{"formula": "Dy2Ti2O7 (Fd-3m, a disordered spin ice)", "source": "measured", "magnetic order": "none"}